Computed values

| crystal | space group | case | measured | functional | result |
|---|---|---|---|---|---|
| Ba4TiSb4 | P42/nmc | O on Sb's site | - | r2SCAN+rVV10 with HSE06 band edges | zero-phonon line for hole capture in charge state 0 0.93 eV; Franck-Condon shift dFC for capture of a hole by a center of charge 0 0.13 eV; average phonon energy for hole capture in charge state 0 21 meV; lower bound on the Huang–Rhys factor S for hole capture in charge state 0 5.9; classical activation energy for non-radiative capture of a hole by the defect with charge 0 1.29 eV; vertical emission energy for radiative hole capture by the 0 state 0.81 eV |
| RbCdLaF6 | P312 | - | - | r2SCAN | lowest q = 0 optical phonon frequency ν_opt (minus sign if imaginary) 14.95 cm^-1; average electronic part of the relative permittivity 2.019; long-wavelength refractive index n∞ averaged over polarisation directions 1.421; optical birefringence (extraordinary minus ordinary) -0.073 |
| CuHg2AlS4 | I-4, tetragonal | - | - | HSE06 + spin-orbit coupling | S_undoped(900 K) -524 uV/K |
| Li2MgCdBiSb | Pmm2, orthorhombic | - | - | r2SCAN+SOC | mean atomic volume 25.4 Å3/atom |
| RaWF6 | R-3m, rhombohedral | neutral Li interstitial defect (Li_i), 24-atom cell, from the pure elements | - | r2SCAN | energy of formation -0.69 eV |
| Ca2Ir3Si5 | C2/c, monoclinic | - | - | r2SCAN | B0 153 GPa |
| calcium fluoride (CaF2) | Fm-3m, cubic | -1.5% uniaxial strain along [110] | unstrained CaF2 (Fm-3m): volume = 13.59 Å³/atom (diffraction) | r2SCAN | mean atomic volume 13.3 Å3/atom |
| Ti5VPt2 | P-4m2, tetragonal | - | - | r2SCAN | magnitude of ms(V) with SOC 1.22 μ_B |